Computed values

Within GGA-PBEsol, MgO [Fm-3m] (+1% biaxial strain in the (110) plane) (remark: without LO-TO splitting) is found to have a maximum zone-center phonon frequency (no LO-TO splitting) of 386 1/cm. Measurements on unstrained MgO (rocksalt, Fm-3m) find a highest zone-centre phonon of 396 cm⁻¹ (single crystal, 300 K, infrared spectroscopic ellipsometry). Ca2N [R-3m, No. 166] (+1.5% biaxial strain parallel to (0001)) was studied in revPBE (remark: without LO-TO splitting), where its maximum zone-center phonon frequency (no LO-TO splitting) equals 377 1/cm. L12 YPd3 [Pm-3m] was studied in GGA-PBEsol (remark: without LO-TO splitting), where its maximum zone-center phonon frequency (no LO-TO splitting) equals 192 1/cm. Within GGA-PBEsol, B2 CoAl (uniaxial [110] strain of +1.5%) (remark: without LO-TO splitting) is found to have a maximum zone-center phonon frequency (no LO-TO splitting) of 346 1/cm. Within PET-OMAD-S (machine-learned potential), cubic AlSb (at 6 GPa) (remark: without LO-TO splitting) is found to have a maximum zone-center phonon frequency (no LO-TO splitting) of 347 1/cm. When AlSb (F-43m) at ambient pressure is measured, the highest zone-centre phonon is 319 cm⁻¹ (infrared reststrahlen reflectivity). hcp Re [P6_3/mmc, No. 194] was studied in GGA-PBEsol (remark: without LO-TO splitting), where its maximum zone-center phonon frequency (no LO-TO splitting) equals 117 1/cm. ZnHfF6 [Fm-3m, No. 225] was studied in r²SCAN (remark: without LO-TO splitting), where its maximum zone-center phonon frequency (no LO-TO splitting) equals 676 1/cm. BaHPO3 [R3m, No. 160] was studied in r²SCAN+rVV10 (remark: without LO-TO splitting), where its maximum zone-center phonon frequency (no LO-TO splitting) equals 2651 1/cm. Within PET-OMAD-S (machine-learned potential), C15 MgCu2 (remark: without LO-TO splitting) is found to have a maximum zone-center phonon frequency (no LO-TO splitting) of 306 1/cm. Cs2ZrSCl4 [P4mm, No. 99] was studied in r²SCAN (remark: without LO-TO splitting), where its maximum zone-center phonon frequency (no LO-TO splitting) equals 302 1/cm. tetragonal PdO [P4_2/mmc, No. 131] (at 5 GPa) was studied in RPBE (remark: without LO-TO splitting), where its maximum zone-center phonon frequency (no LO-TO splitting) equals 571 1/cm. In the lab, PdO (P42/mmc) at ambient pressure shows a highest zone-centre phonon of 651 cm⁻¹ (single crystal, polarized Raman scattering). Within GGA-PBEsol, AgAlO2 [P63/mmc] (remark: without LO-TO splitting) is found to have a maximum zone-center phonon frequency (no LO-TO splitting) of 782 1/cm. Experimentally, AgAlO2 (3-layer polytype, R-3m) has a highest zone-centre phonon of 711 cm⁻¹ (powder, Raman). AlZrC2 [R-3m] was studied in r²SCAN (remark: without LO-TO splitting), where its maximum zone-center phonon frequency (no LO-TO splitting) equals 647 1/cm. TiOF2 [Cc] was studied in r²SCAN+rVV10 (remark: without LO-TO splitting), where its maximum zone-center phonon frequency (no LO-TO splitting) equals 923 1/cm. Within GGA-PBEsol, Pt2Al3 [P-3m1] (remark: without LO-TO splitting) is found to have a maximum zone-center phonon frequency (no LO-TO splitting) of 359 1/cm. Within EAM (force field), TiCuAl [P3m1, No. 156] (remark: without LO-TO splitting) is found to have a maximum zone-center phonon frequency (no LO-TO splitting) of 261 1/cm. Within r²SCAN, BaScGeH [P-6m2, No. 187] (remark: without LO-TO splitting) is found to have a maximum zone-center phonon frequency (no LO-TO splitting) of 795 1/cm. Sc2InN3 [P-3m1, No. 164] was studied in GGA-PBEsol (remark: without LO-TO splitting), where its maximum zone-center phonon frequency (no LO-TO splitting) equals 615 1/cm. YPS4 [I-4, No. 82] was studied in r²SCAN (remark: without LO-TO splitting), where its maximum zone-center phonon frequency (no LO-TO splitting) equals 550 1/cm. Within SevenNet-l3i5 (machine-learned potential), LiN3 [R-3m] (remark: without LO-TO splitting) is found to have a maximum zone-center phonon frequency (no LO-TO splitting) of 2236 1/cm. When LiN3 (C2/m) is measured, the highest zone-centre phonon is 2092 cm⁻¹ (infrared-active asymmetric azide stretch). Within PET-OMAD-S (machine-learned potential), rock-salt NbC [Fm-3m] (at 4 GPa) (remark: without LO-TO splitting) is found to have a maximum zone-center phonon frequency (no LO-TO splitting) of 535 1/cm. In the lab, NbC (Fm-3m) at ambient pressure shows a zone-centre TO phonon of 17 THz (zone-centre optical mode, TO and LO not distinguished). Ag3AuCu2Sn2 [Amm2, No. 38] was studied in PET-OMat-S (machine-learned potential) (remark: without LO-TO splitting), where its maximum zone-center phonon frequency (no LO-TO splitting) equals 165 1/cm. CdZn2Se3 [I-4m2, No. 119] was studied in PET-OMAD-S (machine-learned potential) (remark: without LO-TO splitting), where its maximum zone-center phonon frequency (no LO-TO splitting) equals 215 1/cm. ZnGaON [Pmn2_1, No. 31] was studied in r²SCAN+rVV10 (remark: without LO-TO splitting), where its maximum zone-center phonon frequency (no LO-TO splitting) equals 714 1/cm. Within GGA-PBEsol, CdAs2O6 [P-31m, No. 162] (at 3 GPa) (remark: without LO-TO splitting) is found to have a maximum zone-center phonon frequency (no LO-TO splitting) of 734 1/cm. hexagonal VB2 (under uniaxial strain of +1.5% in the [11-20] direction, other dimensions fixed) was studied in PET-OMAD-S (machine-learned potential) (remark: without LO-TO splitting), where its maximum zone-center phonon frequency (no LO-TO splitting) equals 914 1/cm. fergusonite YNbO4 [C2/c, No. 15] was studied in r²SCAN (remark: without LO-TO splitting), where its maximum zone-center phonon frequency (no LO-TO splitting) equals 811 1/cm. As measured, YNbO4 (C2/c) has a highest zone-centre phonon of 815 cm⁻¹ (M fergusonite (monoclinic), powder, Raman-active modes only, Raman spectroscopy). Within r²SCAN, hcp Y [P63/mmc] (remark: without LO-TO splitting) is found to have a maximum zone-center phonon frequency (no LO-TO splitting) of 158 1/cm. hexagonal close-packed Ru (at 3 GPa) was studied in GGA-PBEsol (remark: without LO-TO splitting), where its maximum zone-center phonon frequency (no LO-TO splitting) equals 274 1/cm. rock-salt HfN [Fm-3m] (-0.8% uniaxial strain along [110]) was studied in r²SCAN (remark: without LO-TO splitting), where its maximum zone-center phonon frequency (no LO-TO splitting) equals 500 1/cm. AgGaBr4 [I41/a] was studied in r²SCAN+rVV10 (remark: without LO-TO splitting), where its maximum zone-center phonon frequency (no LO-TO splitting) equals 290 1/cm. Within bond-order (force field), zinc-blende GaAs (uniaxial [110] strain of +1.2%) (remark: without LO-TO splitting) is found to have a maximum zone-center phonon frequency (no LO-TO splitting) of 304 1/cm. Experiment gives unstrained GaAs (F-43m) a highest zone-centre phonon of 268.2 cm⁻¹ (far-infrared ellipsometry).